Simulation summary

SrHfAs2 in R-3m, temperature: 300, grain: 50
functional: Boltzmann equation in PET-MAD, on a structure that the potential relaxed and DFT didn't
directionally averaged lattice contribution to the thermal conductivity at 300 K (MLFF + BTE): 4.79 W m⁻¹ K⁻¹
largest principal value of the lattice thermal conductivity tensor at 300 K (machine learning interatomic potential, phonon BTE): 5.01 W m⁻¹ K⁻¹
phonon thermal conductivity κ$_{ph}$ in the direction where it is lowest, from the Boltzmann equation with an ML potential at 300 K: 4.35 W m⁻¹ K⁻¹
highest-to-lowest directional ratio of lattice thermal conductivity κ$_l$ at 300 K obtained by solving the BTE with a machine learning potential (MLP): 1.15
κ$_L$,avg (300 K, isotopically pure, BTE, MLIP): 4.81 W m⁻¹ K⁻¹
average phonon linewidth-to-frequency ratio at 300 K from the Boltzmann transport equation with a machine-learned interatomic potential: 0.9 %

Si$_2$(NH$_3$)O$_4$ in R3
functional: hybrid DFT (HSE06)
E$_{form}$: -1.85 eV/atom

half-Heusler HfNiSi
functional: DFT-PBEsol
lattice constant a: 5.720 Å
density: 9.413 g/cc
mean NN distance: 2.477 Å
shortest Hf nearest-neighbour distance: 2.477 Å
distance from Hf to its farthest first-shell neighbor: 2.477 Å

Sr2CuO3 in Immm, on the lattice of Sr2PdO3
functional: DFT-PBE
mean density of states in a window of roughly ±0.2 eV centred on E$_F$: 0.121 states/eV per atom

RaLaCo$_2$O$_5$ in C2/m
functional: r2SCAN+U
density: 7.39 g/cc
ΔE vs. competing phases: -7 meV atom⁻¹

TiTaSi2 in R-3m
functional: DFT-PBE
bulk resistivity × MFP, directional mean: 11.92 10⁻¹⁶ Ω m²
basal-plane resistivity scaling figure of merit (ρ$_{0λ}$): 11.45 10⁻¹⁶ Ω m²
ρ × λ parallel to the c axis: 12.99 10⁻¹⁶ Ω m²
Poisson's ratio (Voigt–Reuss–Hill average): 0.344
speed of sound (longitudinal, polycrystalline): 5.289 km s⁻¹
speed of sound (shear waves, polycrystal): 2.578 km s⁻¹

K2PtCl6-type rubidium hexachlorozirconate, on the lattice of Rb2TiCl6
functional: DFT (r2SCAN)
remark: doubtful
hole conductivity effective mass (directional harmonic mean): 1.452 mₑ

FeB-type hafnium monosilicide, -2% biaxial strain in the (001) plane
functional: rev-vdW-DF2
calculated bandgap: 0.00 eV

SnGeO$_4$ in Cmmm
functional: DFT-PBEsol
calculated smallest direct gap: 1.011 eV

Mn$_3$Fe$_2$SiO$_8$ in Imm2
functional: r2SCAN+U
net magnetic moment μ: 0.36 μB per atom

TbNiAs in P6$_3$/mmc
functional: DFT-PBE
density: 8.75 g/cc
ΔE vs. competing phases: -16 meV atom⁻¹
total density of states (TDOS) at E$_F$: 0.44 per eV per atom

NaCl-type calcium monotelluride
functional: DFT-PBEsol
atomic volume: 31.1 Å^3/atom
experiment: volume = 31.93 Å³/atom (diffraction)

W$_2$RuB in Cmcm
functional: DFT (r2SCAN)
E$_{form}$: -0.12 eV/atom

WC-type niobium(III) nitride, +2% biaxial strain in the (11-20) plane, other dimensions held
functional: DFT-PBEsol
remark: doubtful
resistivity ρ at 300 K: 36.7 μΩ-cm
experiment: unstrained NbN (fcc, Fm-3m): resistivity = 78 μΩ cm

fcc aluminium, +1% uniaxial strain along [110]
functional: DFT-PBEsol
e-ph coupling constant: 0.415
electronic mean free path at T = 300 K: 22.55 nm
experiment: unstrained Al (Fm-3m): electron–phonon coupling constant = 0.39 (by McMillan's formula, from superconducting Tc)

Ba2CoSi2O7 in P-421m
functional: DFT (r2SCAN)
density: 4.55 g/cc
ΔE vs. competing phases: 6 meV atom⁻¹
cohesive energy (E$_{coh}$): 6.06 eV/atom